Calculated properties

[r2SCAN] Tc3Ge [R-3m]: density ρ = 10.51 g/cm3, cohesive energy = 5.45 eV atom⁻¹, electronic density of states at the Fermi level N(E_F) = 0.91 per eV per atom
[HSE06] CuLaS₃Sr [Pnma]: volume per atom = 22.4 Å3/atom
[linear response in PBEsol] Lu3S4 [I4/mmm]: λ = 0.26
[PBEsol] AlGe₂Nb₁₂Sb (111) surface [Fm3̄]: work function = 3.86 eV
[r2SCAN, of the electrons alone, at long wavelengths] IInTe [Pmmn]: refractive index anisotropy (Δn) = 0.621, index of refraction = 2.950
[PET-MAD-S 1.6 (machine-learned potential)] ordered AlAs₀.₂₅P₀.₇₅ [P4̄m2]: heat of formation = -0.70 eV atom⁻¹
[PBEsol] hexagonal B₂V: ρ_ab (phonon-limited, 300 K) = 8.452 micro-ohm cm, phonon resistivity ρ_ph parallel to c at room temperature = 6.316 micro-ohm cm, electron-phonon coupling constant λ = 0.307, electronic mean free path ℓ at room temperature = 9.870 nm; vs observed: resistivity = 13 μΩ cm (295 K, handbook value), resistivity = 16 μΩ cm
[PBE] Pr2NCl3 [Ibam] (remark: 4f moments left out): magnetic moment per atom = 0.00 μ_B/atom
[PBEsol] Al₆Cu [R3̄], in the unit cell of AgAl₆: near-Fermi-level density of states (DOS, window half-width ≈ 0.2 eV) = 0.385 states/eV per atom
[PBE] Lu2InN3 [Immm]: Hill shear modulus = 109.8 GPa, VRH Young's modulus = 271.2 GPa, Poisson's ratio (Hill) = 0.236, longitudinal sound speed in the polycrystalline material = 5.489 km/s, v_t (polycrystal) = 3.228 km/s
[r2SCAN] BaPt (101̄0) surface [P6₃/mmc]: work function = 1.79 eV
[PBEsol+D3(BJ)] AlSe, 2D form, +1.5% uniaxial strain along the shortest lattice vector, other dimensions fixed: reciprocal of the direction-averaged inverse hole effective mass = 0.805 m0, strain energy = 1.300 meV per atom, uniaxial stress as force per unit width (positive for tension) = 0.646 N/m
[PBEsol] VWN [P4/nmm]: min. optical phonon freq. at Γ (imag. as negative) = 94.30 1/cm
[RPBE] Cu₄MgRh (010) surface [Cmmm]: energy of carbon adsorption with the revised Perdew–Burke–Ernzerhof (RPBE) functional = 1.69 eV
[r2SCAN] LiAlTe2 [Pna21]: magnetic moment per atom = 0.00 μ_B/atom
[r2SCAN] B₂O₈Si₂Sr [P3̄]: density ρ = 3.28 g/cm3, cohesive energy = 6.54 eV atom⁻¹
[a learned potential, harmonic, on a structure that the potential relaxed and DFT didn't] GeMoTi₆ [P6̄m2]: wavenumber of the lowest-lying q = 0 optical phonon computed with an ML potential (negative for an unstable mode) = 20 1/cm, maximum phonon frequency at Γ from a machine-learned interatomic potential (no NAC) = 298 1/cm, minimum phonon frequency over cell-doubling q-points with a machine-learned interatomic potential (negative values denote imaginary frequencies) = -29 1/cm, wavenumber of the largest imaginary mode from a machine-learned force field (written as negative, 0 if absent) = -29 1/cm, highest phonon frequency from a machine-learned interatomic potential = 298 1/cm
[r2SCAN] rock-salt MnO [Fm-3m]: calculated E_gap = 1.70 eV; vs observed: band gap = 4.1 eV (powder, O K-edge x-ray emission and absorption)
[r2SCAN+rVV10] La₃Sb₅Zr [P6₃/mcm]: volume per atom = 28.4 Å3/atom
[r2SCAN] AgO₃Ra₂ [P4₂/mmc]: max. atomic moment = 0.12 μ_B, spontaneous magnetization = 0.00 T, absolute DOS spin polarization at E_F = 0.0 %, FM stabilisation energy against the most favourable competing order = -9 meV per magnetic atom
[PBEsol] Cd₂P₂Sr [P3̄m1], in the unit cell of SrZn₂P₂: nearest-neighbor distance averaged over all atoms = 2.576 angstrom, mean bond length between the Cd site and its 4 nearest neighbours = 2.547 angstrom
[HSE06] Cd₂Cl₆Hg [R3̄m]: calculated minimum direct band gap = 3.61 eV
[r2SCAN] CaCo₂KN₂ [P4̄m2]: magnetic moment per atom = 0.00 μ_B/atom
[r2SCAN] AcRhTe [P2₁3]: heat of formation = -1.01 eV atom⁻¹